Simulation summary

r2SCAN+rVV10 predicts that GaCrSe₃ (Cmc2₁, orthorhombic) has a constant-volume specific heat capacity at 298 K of 0.325 J/(g K).
r2SCAN+U gives BaMn₂FeSi₂O₉ (C2, monoclinic) (remark: without LO-TO splitting) a highest phonon wavenumber at q = 0 (without LO–TO splitting) of 1060 cm^-1.
r2SCAN+rVV10 predicts that a (010)-oriented surface of La₄MnSe₇ (Cm, monoclinic) (La₄MnSe₇-terminated, with La₄MnSe₇ beneath, from the bulk band edges) has a CBM depth below vacuum of 4.22 eV.
r²SCAN predicts that Sc₅Rh₆Sn (Cmmm, orthorhombic) has a color coordinate L* of 72, an a* coordinate in CIELAB color space of 3, a b* of 14 and a metric chroma C*ab of 14.
r2SCAN + SOC gives MnFeSi (P-62m) a magnetic anisotropy constant K of 2.61 MJ/m³, an anisotropy energy E_ani of 0.29 meV per magnetic atom, a μ₀H_a of 4.1 T, a magnetic hardness parameter √(K/(μ₀M_s²)) of 1.14, a BH_max limit of 502 kJ/m³ and a magnetization due to electron spin of 1.59 T.
r2SCAN+rVV10 gives CaLa₄Y₃Te₈ (R3̄m, rhombohedral) a calculated electronic band gap of 0.00 eV.
r2SCAN+rVV10 predicts that R-3m RbLuSe2(0001) on R-3 CrGeTe3(0001) has a shortest interatomic distance across the interface of 3.72 Å.
r²SCAN gives Sc₃MgIn₄ (I4/mmm, tetragonal) a bulk modulus K of 67 GPa.
PBEsol+DMFT predicts that a slab model of the (100) surface of Pt₄In (about 9 Å thick ({310} on the underlying cubic axes), with Ni for the outermost Pt) has a largest long-lived d-shell local moment in the paramagnetic state of 0.769 μB and a largest instantaneous d-shell magnetic moment of 1.052 μB.
r²SCAN predicts that NiCN₂ (nickel cyanamide) (P6̄m2, hexagonal) (at 8 GPa) has an average volume per atom of 9.3 Å³/atom. Experimentally, NiCN2 (P63/mmc) at ambient pressure has a volume of 9.98 Å³/atom (293 K, diffraction).
r²SCAN predicts that Zr₃Fe₈Ga (R3m, rhombohedral) has a shear elastic modulus of 73.3 GPa, an E-modulus of 187 GPa, a Poisson's ratio of 0.28, a density of 7.63 g cm⁻³, a K of 141 GPa and an AU of 0.22.
WC predicts that Fe₉Al₈In₄ (P1, triclinic) has a magnetic moment per atom of 0.74 μB per atom.